DFT results

Within r2SCAN, cubic GaN is found to have a C11 of 284 GPa, a C12 of 153 GPa and a C44 of 161 GPa. Experiment gives GaN (F-43m) a C11 of 285 GPa (4.7 K, picosecond acoustics). Experiment gives GaN (F-43m) a C12 of 149 GPa (film, 515 nm, 295 K, surface Brillouin scattering) and a C44 of 157.7 GPa (film, 515 nm, 295 K, surface Brillouin scattering).

Within r²SCAN+U, La4CuNiO8 (C2/m) is found to have a hull distance of 21 meV/atom and a ρ_calc of 7.04 g/cc.

the tetragonal ZnBeP₄(112) surface (P4₁) was studied in r2SCAN (remark: may be polar), where its γ_surf equals 0.96 J/m^2.

Within r2SCAN, monoclinic CsC₃ON₃ (P2₁/c) is found to have a Pugh's ratio B/G of 1.94, a longitudinal sound velocity v_L of 2.67 km s⁻¹, a transverse elastic wave velocity v_t of 1.48 km s⁻¹, an average sound velocity of 1.64 km s⁻¹, a characteristic Debye temperature Θ of 187 K and a κ_L,min of 0.46 W m⁻¹ K⁻¹.

orthorhombic Rh₂RuSc₃Si₃ (Amm2) was studied in r2SCAN, where its Sc-3d N(E_F) per eV per Sc atom equals 0.39, its Ru-4d N(E_F) per eV per Ru atom equals 0.55, its Rh-4d N(E_F) per eV per Rh atom equals 0.29 and its Si-3p N(E_F) per eV per Si atom equals 0.22.

L12 GaPt₃ was studied in r²SCAN+rVV10 (remark: doubtful: it includes the strain energy of another functional's geometry), where its ΔE_f equals -0.47 eV per atom. Experiment gives it a formation enthalpy of -165 kJ/mol, or -0.428 eV/atom (powder, direct synthesis calorimetry at 1373 K).

glassy Ti-Ta-O (cation ratio Ti:Ta = 56:44) was studied in r²SCAN+rVV10 (remark: a learned potential made the glass), where its mean Born effective charge of oxygen equals -2.61 e, its mean Born effective charge of tantalum equals 6.54 e and its mean Born effective charge of titanium equals 5.18 e.

tetragonal PdCuRb₂F₆ (I4/mmm) was studied in r²SCAN+U, where its hull distance equals 13 meV/atom and its ρ_calc equals 5.07 g/cc.